Calculated properties

orthorhombic VPd4Ag (Pmmm, orthorhombic) was studied in r2SCAN, where its K_0 equals 164 GPa.
NdIr3B2 (P6/mmm) was studied in r2SCAN, where its K_0 equals 251 GPa.
Within r2SCAN, CaGeSi (R3m) is found to have a K_0 of 62 GPa.
beta-FeB (Pnma) was studied in r2SCAN, where its K_0 equals 237 GPa. In the lab, it shows a bulk modulus of 248 GPa (powder, X-ray diffraction in a diamond anvil cell to 24 GPa).
tetragonal LaPdGa2Al4 (P4/mmm, tetragonal) was studied in r2SCAN, where its K_0 equals 96 GPa.
Within r2SCAN, orthorhombic PbReO4Cl (Pmn2_1, orthorhombic) is found to have a K_0 of 25 GPa.
Within r2SCAN, Zr2Ni9Ga (P4/mmm) is found to have a K_0 of 192 GPa.
rhombohedral Sb4TeS2 (R-3m, rhombohedral) was studied in r2SCAN+D4, where its K_0 equals 35 GPa.
Within r2SCAN+rVV10, cubic In4SnS4 (Pa-3, cubic) is found to have a K_0 of 33 GPa.
Within r2SCAN, tetragonal V5MoRu4 (P4/mmm, tetragonal) is found to have a K_0 of 251 GPa.
Within r2SCAN+rVV10, rhombohedral Ba8IrPt3 (R-3m, rhombohedral) is found to have a K_0 of 15 GPa.
Within r2SCAN, monoclinic Ni2AuZn8 (C2/m, monoclinic) is found to have a K_0 of 123 GPa.
tetragonal ZrOSe (P4/nmm, tetragonal) was studied in r2SCAN+rVV10, where its K_0 equals 65 GPa.
Within r2SCAN, orthorhombic La3WC3 (Cmcm, orthorhombic) is found to have a K_0 of 94 GPa.
Within r2SCAN, orthorhombic Cr3N (C222_1, orthorhombic) is found to have a K_0 of 124 GPa.
Within PBE0, rock-salt ytterbium monosulfide is found to have a K_0 of 58 GPa. Measurements on it find a bulk modulus of 72 GPa.
orthorhombic Sn3SbAs4 (Cmmm, orthorhombic) was studied in r2SCAN, where its K_0 equals 72 GPa.
tetragonal Y3ZrZn4 (P4/mmm, tetragonal) was studied in r2SCAN, where its K_0 equals 74 GPa.
triclinic C12H8CdN2O3S2 (P-1, triclinic) was studied in r2SCAN+rVV10, where its K_0 equals 21 GPa.
cubic Pt3In7 (Im-3m, cubic) was studied in PBEsol, where its K_0 equals 105 GPa.
GdGa18B5N24 (P1) was studied in r2SCAN, where its K_0 equals 179 GPa.
Within r2SCAN+U, orthorhombic Sr4Mn3O10 (Cmce, orthorhombic) is found to have a K_0 of 116 GPa.
Within PET-OMat-S (machine-learned potential), orthorhombic ordered BaMg0.5Cd1.5Ge2 (C222, orthorhombic) is found to have a K_0 of 41 GPa.
Within r2SCAN+rVV10, monoclinic Cu16Hg7RuSi8Te24S8 (Cm, monoclinic) is found to have a K_0 of 61 GPa.